According to r²SCAN+rVV10, C₄H₈N₁₆O₂ (space group P-1) has a density of states effective mass for electrons of 9.3 mₑ, a CB effective density of states at 300 K of 7.1e+20 cm^-3, a CB1–CB2 separation of 0.02 eV, a hole effective mass of 7.6 mₑ, a valence-band density-of-states effective mass of 8.2 mₑ and a valence band effective density of states Nv at 300 K of 5.9e+20 cm^-3. According to r²SCAN, Al5As3Sb2 (space group Imm2) (+1% biaxial strain in the (001) plane) has a strain energy of 1.629 meV per atom and a mean in-plane stress (negative in compression) of 1.020 GPa. According to r²SCAN, Y₂RhSe (space group Cmcm) has an interband part of Im ε(ω) at a photon energy of 3 eV of 7.9 and an interband part of Im ε(ω) at a photon energy of 5 eV of 8.2. At the M11 level, LaCO (space group C2/m) shows a calculated min. direct gap of 9.451 eV. At the r²SCAN level, Ba3Rh4In2 (space group C2/m) shows a C44 of 20.8 GPa, a C55 of 21.4 GPa, a C66 of 16.0 GPa, a C15 of -4.9 GPa, a C25 of 7.3 GPa and a C35 of 11.7 GPa. At the r²SCAN level, LiH (space group R3m) (-1.5% (0001) biaxial strain) shows a lowest optical-branch frequency at the BZ center (negative for an imaginary mode) of 219.0 1/cm, a one-third of the trace of the high-frequency dielectric tensor of 3.768, a n∞ (orientational average) of 1.941 and a signed birefringence (nε − nω) of 0.026. In the lab, unstrained LiH (Fm-3m) shows an electronic permittivity of 3.6 (low temperature) and a refractive index of 1.9 (prism indices at 436-589 nm extrapolated to infinite wavelength). At the r²SCAN+rVV10 level, Ba₂MgS₃ (space group Pnma) shows a cell volume per atom of 27 A^3/atom. According to DFT-LDA, B2 PdIn (-2% (111) biaxial strain) has a lowest optical-branch frequency at the BZ center (negative for an imaginary mode) of 133.4 1/cm.